DFT-PBEsol predicts that InLi$_{2}$Sb (#123) has a lowest zone-centre optic mode frequency (negative when imaginary) of 70.24 1/cm. DFT-r2SCAN predicts that AuBr$_{2}$Rb$_{3}$ (#139) has a net magnetization of 0.00 μ_B/atom. Stillinger-Weber (force field) gives S$_{5}$TeZn$_{6}$ (#156) a bulk modulus B$_{0}$ of 105 GPa. DFT-PBEsol predicts that WC-type MoN has a DOS near E$_{F}$ (about ±0.2 eV) of 0.529 states/eV per atom, an average v$_{F}$ of 6.428 10⁵ m/s, an intraband plasma frequency ω$_{p}$ (isotropic average) of 7.787 eV, a Drude ħω_p (ab-plane component) of 7.332 eV, a Drude ħω_p (c-axis component) of 8.626 eV and an orientationally averaged ρλ figure of merit of 5.495 10⁻¹⁶ Ω m². DFT-r2SCAN predicts that Ga4P5H3 (P1) has a density of 3.44 g cm⁻³ and an E$_{coh}$ per atom of 3.25 eV/atom. Experiment gives Fe (Im-3m) a work function of 4.63 eV (photoelectric threshold). DFT (LDA) gives the epsilon-Fe(0001) surface (3.8-Å-thick slab) (remark: doubtful) a work function φ of 5.02 eV. DFT-PBE gives the (11-20) surface of MgGeN2 (P3m1) (8.1 Å film) an average distance from each atom to its closest neighbor of 1.879 Å, a z$_{max}$ − z$_{min}$ of the slab's atomic positions of 6.948 Å and a shortest interatomic distance of 1.756 Å. r2SCAN+rVV10 gives Cl$_{6}$NiPd (#148) a bulk modulus B$_{0}$ of 48 GPa. As measured, O2Si (P41212) has a C44 of 67.2 GPa (single crystal, Brillouin scattering), a Poisson's ratio of -0.16 (α-cristobalite, average over directions) and a Debye temperature of 475 K (cristobalite, low-temperature limit). As measured, O2Si (amorphous, fused quartz) has a transverse speed of sound of 3765 m/s (293 K). As measured, O2Si (quartz, P3121) has a longitudinal speed of sound of 5740 m/s (piezoelectric transducer plate). rigid-ion Morse (force field) predicts that α-cristobalite O$_{2}$Si (#92) has a c$_{44}$ of 69.63 GPa, a Poisson's ratio (Hill) of -0.144, a longitudinal acoustic velocity (polycrystalline average) of 5.259 km s⁻¹, a polycrystalline shear wave velocity of 3.946 km s⁻¹ and a Θ$_{D}$ (elastic) of 532.9 K. DFT (LDA) predicts that Heusler InPd$_{2}$Sc (#225) has a volume per atom of 16.5 A^3/atom. DFT (LDA) gives a sheet of Bi2SSe2 (R-3m) (1 layer) a cleavage energy of 0.27 J/m^2. r2SCAN+rVV10 predicts that LaPt$_{3}$ (#221) has an enthalpy of formation of -0.87 eV/atom. DFT-r2SCAN gives CFe$_{6}$NZn$_{2}$ (#38) a volume per atom of 11.2 A^3/atom. In the lab, Br6Rb2Sn (Fm-3m) shows a = 10.6 Å (J1_1 (K2PtCl6 type), diffraction). DFT-PBE predicts that vacancy-ordered double perovskite Br$_{6}$Rb$_{2}$Sn (#225) has a lattice parameter a of 11.00 Å. PET-MAD, quasi-harmonic to first order (on a structure that the potential relaxed and DFT didn't) gives InVMoO7 (R3) an orientationally averaged coefficient of linear thermal expansion α at 300 K from a machine-learned interatomic potential of 8.0 ppm/K, a mean linear thermal expansion coefficient from 300 to 1000 K predicted by a machine-learning potential of 9.8 ppm/K, a MLIP-predicted mode-averaged Gruneisen parameter at T = 300 K of 0.22, a MLIP-predicted coefficient of thermal expansion α$_{a}$ at 300 K of 16.8 ppm/K, a coefficient of thermal expansion in the b direction at 300 K calculated with a machine learning interatomic potential of 16.8 ppm/K and a coefficient of linear thermal expansion parallel to c at 300 K (machine learning force field) of -9.6 ppm/K. PET-MAD-S 1.6 (machine-learned potential) predicts that Li2CN2 (I4/mmm) (+5.4% shear strain between [100] and [001]) has a directionally averaged lattice thermal conductivity κ$_{L}$ at 300 K of 14.35 W m-1 K-1, a 300 K lattice thermal conductivity (LTC) transverse to the c axis of 16.15 W m-1 K-1, a lattice contribution to the c-axis thermal conductivity at 300 K of 10.74 W m-1 K-1 and an isotropic average of the lattice thermal conductivity tensor at 300 K in the absence of isotopic disorder of 14.60 W m-1 K-1. As measured, CsPbBr3 (Pnma) has a volume of 39.66 Å³/atom (293 K, diffraction). HSEsol predicts that CsPbBr3 (C2/c) has a volume per atom of 39.6 A^3/atom. r2SCAN+rVV10 predicts that B$_{4}$Cs$_{2}$O$_{7}$ (#43) has an enthalpy of formation of -2.57 eV/atom. DFT-PBEsol predicts that Ga$_{3}$Ge$_{2}$H$_{3}$SiSr$_{3}$ (#146) has a volume per atom of 18.4 A^3/atom. r2SCAN+rVV10 predicts that the (021) surface of Ca2InN (Cmcm) has a specific surface energy of 0.93 J/m^2. r2SCAN+rVV10 gives O$_{9}$Te$_{4}$ (#148) a net magnetization of 0.00 μ_B/atom. DFT-r2SCAN gives BNb$_{3}$Re$_{3}$Si$_{2}$ (#69) an enthalpy of formation of -0.38 eV/atom. PET-OMAD-S (machine-learned potential) predicts that C$_{4}$HfNb$_{3}$ (#221) has a polycrystalline shear wave velocity of 4.049 km s⁻¹ and a Θ$_{D}$ (elastic) of 597.0 K. DFT-PBE predicts that rock-salt AsSc has a DOS near E$_{F}$ (about ±0.2 eV) of 0.136 states/eV per atom, an intraband plasma frequency ω$_{p}$ (isotropic average) of 3.100 eV and an orientationally averaged ρλ figure of merit of 38.08 10⁻¹⁶ Ω m². PET-MAD corrected by r2SCAN, by classical dynamics at 300 K predicts that O$_{5}$TaV (#63) (temperature: 1200) has a linear CTE at 300 K (MD, DFT-corrected potential) of -4.0 ppm/K. DFT-r2SCAN predicts that AgCuTi$_{2}$ (#156) has a volume per atom of 16.1 A^3/atom. Measurements on unstrained InN (P63mc) find a volume of 15.39 Å³/atom (diffraction). GFN1-xTB (tight binding) gives wurtzite InN ((0001) plane strained biaxially by -3%) a volume per atom of 16.8 A^3/atom. DFT-r2SCAN predicts that C$_{6}$Ca (#63) has an enthalpy of formation of 0.03 eV/atom. DFT-r2SCAN predicts that Ba$_{4}$P$_{4}$Ti (#218) has an enthalpy of formation of -1.32 eV/atom. When Cs2Te (Pnma) is measured, the density is 4.3 g/cm³ (pycnometric). DFT-PBE gives Cs$_{2}$Te (#225) a density of 3.58 g cm⁻³, a signed distance to the hull of all other phases (positive above) of -162 meV/atom and an E$_{coh}$ per atom of 2.32 eV/atom. DFT-r2SCAN gives BaCdOS (P63mc) an enthalpy of formation of -1.90 eV/atom. r2SCAN+U predicts that Ca$_{5}$Mn$_{4}$O$_{10}$ (#5) has a density of 3.95 g cm⁻³ and a signed distance to the hull of all other phases (positive above) of 49 meV/atom.